1. Cu2ZnSnSe2S2 (space group Pmn21): PET-MAD-S 1.6+D3(BJ) (machine-learned potential) ΔEf -0.5 eV per atom
2. Ga2Al (space group C2/m): DFT (r2SCAN) ratio of absorption cross-section to particle volume for a small sphere suspended in water at wavelengths of 400 to 700 nm 3.3 μm²/μm³, ratio of absorption cross-section to particle volume for a small sphere suspended in water at wavelengths of 700 to 1350 nm 1.1 μm²/μm³
3. hemimorphite (Zn4Si2O7(OH)2·H2O): r2SCANh volume per atom 11 Å³ per atom [observed: volume 11.48 Å³/atom (diffraction)]
4. Ti8InSb2 (space group C2/m, no. 12): DFT (r2SCAN) electronic DOS at the Fermi energy 0.56 per eV per atom
5. Ti2Fe3 (space group I4/mmm, no. 139): DFT (r2SCAN) ωp 3.98 eV, square root of the mean-square Fermi velocity 3.53 ×10⁵ m/s, figure of merit ρ0λ 12.0 ×10⁻¹⁶ Ω m², minimum unscreened plasma frequency 3.90 eV, ωp,max 4.01 eV, ρ × λ (best axis) 11.2 ×10⁻¹⁶ Ω m²
6. CuSe2Br (space group P21/c), at 300 K: r2SCAN+rVV10 median speed of the phonons responsible for heat conduction along the hardest heat-flow direction 0.83 km s⁻¹, median τ of heat-carrying phonons along the direction of lowest κ 19 ps
7. wurtzite lithium chloride: rev-vdW-DF2 computed smallest direct gap 5.789 eV [observed: LiCl (rock salt, Fm-3m): band gap 9.4 eV (mostly low-temperature values)]
8. 3C-Ag(111) contact to orthorhombic BiVO4(001): r2SCAN+rVV10 with HSE06 band edges (remark: this method failed a lab check: a barrier's change between two metals on one substrate) Schottky barrier Φp 3.17 eV
9. Zr2FeZn (space group Fm-3m, no. 225), double counting: fixed, bands: pbesol, kelvin: 600: PBEsol+DMFT at 600 K with a fixed double counting, paramagnetic energy gap from paramagnetic DMFT 0.0 eV, ratio of the DMFT effective mass to the band mass 1.42, DMFT electronic specific heat coefficient per formula unit 9.4 mJ/(mol K²), largest long-lived local moment along one axis in paramagnetic DMFT 0.67 Bohr magnetons, maximum DMFT instantaneous local moment √⟨m_z²⟩ 1.88 Bohr magnetons
10. La2MoC2 (space group P42/mnm): DFT (r2SCAN) elastic shear modulus 58.9 GPa, Young's modulus 151 GPa, Poisson ratio 0.28, ρ 7.25 g/cm^3, bulk modulus (K) 113 GPa, universal anisotropy factor AU 0.19
11. SrNi3 (space group Pmmn, no. 59): DFT (r2SCAN) electronic DOS at the Fermi energy 0.68 per eV per atom
12. gamma′-Cu3Al, dilute limit of Nb doping: DFT (r2SCAN) (remark: it replaces Al; with a chemical potential of -0.69 eV for the replaced atom) enthalpy of solution from the pure element 0.86 eV